First-principles data

Q: What does HSE12 give for ZnRu₃V₂ [P4/mmm, tetragonal] (-2.4% strain along the [001] axis, no transverse cell relaxation)?
A: The calculated band gap is 0.00 eV.

Q: What does r2SCAN meta-GGA give for SnHfZn₂N₄ [P2₁, monoclinic]?
A: The calculated band gap is 1.75 eV.

Q: What does HSE06 hybrid DFT give for Na₂KP [Pmmn, orthorhombic]?
A: The calculated band gap is 0.86 eV.

Task: estimate the PBEsol+SOC result for europium(III) oxide [P-3m1, trigonal] (using the Lu₂O₃ cell parameters).
Answer: calculated band gap 0.00 eV
In the lab, unstrained Eu2O3 (cubic, Ia-3) shows a band gap of 4.9 eV (powder, O K-edge XANES and K-alpha XES).

Q: What does r²SCANh give for langasite-type CTGS?
A: The calculated band gap is 5.71 eV.

Task: estimate the HSE06 hybrid DFT result for Nb₃CrBa₄O₁₂ [Im-3m, cubic].
Answer: calculated band gap 0.00 eV

Q: What does AM05 give for InCo2AsP [Fmm2]?
A: The calculated band gap is 0.00 eV.

Task: estimate the HSE06 hybrid DFT result for SrS2 [I4/mcm].
Answer: calculated band gap 2.34 eV
In the lab, SrS2 (C2/c) shows a band gap of 2.47 eV (nanostructure, diffuse reflectance).

Task: estimate the HSE06 hybrid DFT result for C₁₀H₁₀N₄O₂ [P-1, triclinic].
Answer: calculated band gap 3.18 eV

Q: What does an optimally tuned hybrid with spin-orbit coupling give for GaTeI [Pnma, orthorhombic]?
A: The calculated band gap is 2.72 eV.

Q: What does r2SCAN meta-GGA give for Ag₆Au₃Cu [C2, monoclinic]?
A: The calculated band gap is 0.00 eV.

Q: What does B3PW91 give for magnesium cyanamide [R-3m, rhombohedral]?
A: The calculated band gap is 1.99 eV.